| formula | symmetry | theory | K_0 [GPa] | experiment |
|---|---|---|---|---|
| HfTiMoNi | P4mm, tetragonal | PET-OMat-S (machine-learned potential) | 153 | - |
| CuMgFeO4 | Imma, orthorhombic | r²SCAN+U | 171 | - |
| Sc2Mn3Ni | P63/mmc, hexagonal | r2SCAN | 80 | - |
| CrMn2Fe | P4/mmm | r2SCAN | 109 | - |
| ScPd4Au4 | I4/mmm | r2SCAN | 161 | - |
| Sc3TaRu4 | I4/mmm, tetragonal | r2SCAN | 183 | - |
| TaZr2W3C3 | P3m1, trigonal | PET-OMat-S (machine-learned potential) | 218 | - |
| Ir2InB | Cmcm, orthorhombic | PET-OMat-S (machine-learned potential) | 205 | - |
| CuCo(PO4)2 | P21/m | r²SCAN+U | 53 | - |
| Ba4CaCu2Fe4F28 | C2 | r²SCAN+U | 44 | - |
| NiAu5In4 | C2/m, monoclinic | PET-OMat-S (machine-learned potential) | 80 | - |
| Ca2AgBiS4 | Fmm2, orthorhombic | r2SCAN | 53 | - |
| VFeIr6 | P4/mmm | r2SCAN | 325 | - |
| Ba7H12Cl2 | P-6, hexagonal | r2SCAN | 33 | - |
| Sr4Al5 | P63/mmc, hexagonal | r2SCAN | 37 | - |
| BiPdSbO6 | P312, trigonal | r2SCAN | 151 | - |
| C2H3O7PU | P21/c | r²SCAN+rVV10 | 36 | - |
| Mg3Sb2 | Ia-3, cubic | r2SCAN | 42 | Mg3Sb2 (trigonal CaAl2Si2-type, P-3m1): bulk modulus 38 GPa (300 K, equation of state fit to powder XRD) |
| Sc2GeN | P63/mmc, hexagonal | PBEsol | 131 | - |
| Ti7B10C2 | Immm, orthorhombic | r2SCAN | 264 | - |
| SrPdIrO6 | P-31c, trigonal | r2SCAN | 103 | - |
| SrCaPd5As2 | P4/mmm, tetragonal | r2SCAN | 55 | - |
| BaNi12B6 | R-3m | r2SCAN | 173 | - |
| YSc2O4 | Cmcm, orthorhombic | r2SCAN | 184 | - |